formula; symmetry; case; experiment; method; remark; result
C8H22I4N2Pb; P2_1/c; -; -; r2SCAN+rVV10; -; "energy above hull (E_hull) 44 meV per atom; cohesive energy per atom 3.86 eV atom⁻¹; mass density 2.97 g cm⁻³; formation enthalpy with spin-orbit coupling -0.291 eV atom⁻¹"
crystalline AlTa on amorphous Al2O3; -; -; -; r2SCAN with HSE06 band edges; "a learned potential made the glass; doubtful"; hole Schottky barrier 4.448 eV
C11H7Cl3N2O; P-1; -; -; HSE06 hybrid DFT; -; "calculated smallest direct gap 4.47 eV; calculated Eg (with SOC) 4.31 eV"
Ga4Te; I4/m; (121) surface; -; DFT (PBEsol); -; surface energy σ 0.2 J/m2
L10 NiPt; P4/mmm; -; NiPt (disordered, Fm-3m): saturation moment per atom 0.25 μB (disordered, vibrating sample magnetometer); r2SCAN meta-GGA; -; "magnetic polarization J 0.57 T; spin polarization P at the Fermi energy -61 %"
non-crystalline Hf–Zr–Al–Ba–O–N (20.2 at.% Hf, 9.9 at.% Zr, 4.9 at.% Al, 3 at.% Ba, 44.6 at.% O and 17.3 at.% N); -; -; -; r2SCAN+rVV10; a learned potential made the glass; "Cahill-Watson-Pohl minimum thermal conductivity at T = 300 K 0.93 W m-1 K-1; high-temperature minimum thermal conductivity (Cahill model) 1.0 W m-1 K-1; speed of sound (longitudinal) 5.13 km/s; transverse elastic wave velocity 2.69 km/s"
Li3Ni2PtO6; C2/m; -; -; r2SCAN+U; -; "N_3d(EF) of Ni in states/(eV·Ni atom) 0.43; N_5d(EF) of Pt in states/(eV·Pt atom) 1.14; N_2p(EF) of O in states/(eV·O atom) 0.60"
Ba2H3Br; P-3m1; +1.5% shear strain between [11-20] and [1-100]; -; r2SCAN meta-GGA; -; "minimum optical phonon frequency ω_min at the Γ point (imaginary modes negative) 68.94 cm⁻¹; mean clamped-ion dielectric constant 3.933; zero-frequency electronic refractive index (directional average) 1.983"
TbIrGe2; Immm; -; -; r2SCAN meta-GGA; -; "spectral reflectance R(λ) at 450 nm 44 %; spectral reflectance R(λ) at 550 nm 43 %; spectral reflectance R(λ) at 633 nm 42 %; spectral reflectance R(λ) at 650 nm 42 %"
Cs4Ge(P2S6)2; C2/c; -; -; r2SCAN+rVV10; -; "Ge-site Vzz -3.49 ×10²¹ V/m²; EFG asymmetry parameter η at the Ge site 0.67; absolute value of eQV_zz/h at the germanium nucleus 16.5 MHz; highest Ge NQR frequency 2.65 MHz"
rock-salt calcium telluride(110) surface; -; top layer a half-occupied layer of CaTe, then CaTe, from the bulk band edges; CaTe (Fm-3m): surface electron affinity 3.53 eV (temperature dependence of conductivity and thermionic emission); r2SCAN+rVV10; -; CBM depth below vacuum 2.9 eV
AuCrF6; R-3; -; -; r2SCAN+U and HSE06; -; "frequency of the strongest IR mode 507 cm⁻¹; intensity of the strongest IR band 1351 km/mol; summed IR intensity ΣI_IR 2429 km/mol; highest polar longitudinal optical phonon frequency 588 cm⁻¹"
hexagonal ditantalum nitride; P-31m; -; -; r2SCAN meta-GGA; -; nearest-neighbour Ta–N distance 2.14 Å
Y2RhAgC; P4/mmm; -; -; r2SCAN meta-GGA; -; "spectral reflectance R(λ) at 450 nm 51 %; spectral reflectance R(λ) at 550 nm 44 %; spectral reflectance R(λ) at 633 nm 43 %; spectral reflectance R(λ) at 650 nm 44 %"
FeOCl-type zirconium nitride bromide; -; -; -; r2SCAN+rVV10; -; "band gap pressure coefficient -0.8 meV/GPa; calculated band-gap deformation potential dE_g/d ln V 0.02 eV; calculated dE_g^dir/d ln V 0.02 eV; bulk modulus −V(∂P/∂V) 28.7 GPa"
InF3 (0001)/SiO2 (101) (P4_12_12) stack; -; -; -; r2SCAN+rVV10 with HSE06 band edges; -; "Ev(InF3) - Ev(SiO2) -2.86 eV; Ec(InF3) - Ec(SiO2) -3.97 eV"
HfSiO4; I41/amd; interstitial N; -; DD-RSH-CAM; -; emission linewidth at 300 K for electron capture by the 0 charge state 0.96 eV
MgAs4; P4_12_12; Ge substitutional on As, Wyckoff position 8b at (0.07, 0.68, 0.8), most favourable chemical potential limit for the defect; -; r2SCAN with HSE06 band edges; -; defect formation energy E^f for a mid-gap Fermi level 0.42 eV
Sb2TeSe2; R3m; -; -; r2SCAN meta-GGA; -; "G-modulus 15 GPa; E 37 GPa"
rutile germania; -; Al–N defect pair (Al_Ge–N_O); -; PBE0; Al_Ge–N_O(+3) has rearranged away from the named sites; trap level Et − Ev (−1/+3) 1.53 eV
ZrB; Pnma; -; -; r2SCAN meta-GGA; -; "Bader volume averaged over Zr sites 14.5 Å3; Bader volume averaged over B sites 12.7 Å3"
TaMnIr2; P4/mmm; -; -; r2SCAN+DMFT at 600 K with a fixed double counting; -; magnetic-ion contribution to the states at the poorer edge of the DMFT gap (0 if there is no gap or a wide band sets it) 0.00 %
BaSi4O9; P321; N substitutional on O, 6g (0.11, 0.79, 0.33); -; r2SCAN with HSE06 band edges; further charges may be stable; emission linewidth at 300 K for electron capture by the 0 charge state 0.88 eV
HfZr3Mo2Si4; Amm2; (001) plane strained biaxially by -2%; -; HSE12; doubtful: the average over energy may be far from the value at the Fermi level itself, and can even change the other way; electronic density of states near the Fermi level (within about 0.2 eV) 0.221 states/eV per atom